crystal; space group; case; theory; average volume per atom [Å^3/atom]; lab value
YCuMo2O8; P1; -; DFT-r2SCAN; 12.7; YCuMo2O8 (Pbca): volume = 14.91 Å³/atom (diffraction)
Al3Ga2N3P2; R3m; external pressure of 2.5 GPa; r²SCAN+SOC; 14.0; -
AgAu2Ba6Rh; R3; -; DFT-r2SCAN; 42.6; -
Pd16Se7; I-43m; -; DFT-r2SCAN; 17.2; -
wurtzite OZn; -; -; DFT-r2SCAN; 11.8; volume = 11.90 Å³/atom (298 K, diffraction)
MgNb4Ir5; P4/mmm; -; DFT-r2SCAN; 15.7; -
Mg3Mo5Rh4; P4/mmm; -; DFT-r2SCAN; 15.1; -
GdNi4As2; P42/mnm; -; DFT-r2SCAN; 14.0; -
VMoCr14; Cmmm; -; DFT-r2SCAN; 13.2; -
I2Zn; P1; -; DFT-r2SCAN; 37.9; -
Cl6CsNpRb2; P21/c; -; r²SCAN+U; 37.2; -
tetragonal NbO4Y; -; (001) in-plane biaxial strain of +1.6%; r²SCAN-L; 12.6; unstrained NbO4Y (C2/c): volume = 12.36 Å³/atom (diffraction)
B4Cr2InTa; Pmmm; -; DFT-PBEsol; 10.1; -
LaO12Sb2Sn2Y; P31m; -; TPSS; 14.2; -
GaNiTa; Cmcm; -; DFT-r2SCAN; 13.8; -
Ti2Ge; I4/mcm; -; TM; 16.0; -
Mg8O24V6Zn; I-4; -; DFT-HSE06; 11.4; -
AsInRh2; P21/c; -; DFT-r2SCAN; 17.0; -
CuC4N2H4Cl2; C2/m; -; r²SCAN+D3(BJ); 11.3; volume = 11.66 Å³/atom (293 K, diffraction)
Lu2Ni2In; Cmmm; -; DFT-r2SCAN; 19.0; -
Sr2AuSb; Fm-3m; -; PET-OMat-S (machine-learned potential); 31.1; -
FeP4Ru; P2/m; -; DFT-HSE06; 13.3; -
Sc2ZrPdPt2; C2/c; +1% biaxial strain in the (001) plane; DFT-PBEsol; 18.6; -
CuO8Sb2Sr2; C2/m; -; r²SCAN+U; 14.3; -